Measured properties

La3Rh4Ge4 (Immm, Z = 2, X-ray diffraction) by measurement -> conventional cell volume 447 Å³
LiCe3SiS7 (hexagonal, P63, 24 atoms per cell) by measurement -> conventional cell volume 520 Å³
ZnAl2O4 (gahnite (spinel), Fd-3m, Z = 8) by measurement -> conventional cell volume 532 Å³
FeCl2 (CdCl2 type, R-3m, hexagonal axes, 9 atoms per cell, X-ray powder diffraction) by measurement -> conventional cell volume 195 Å³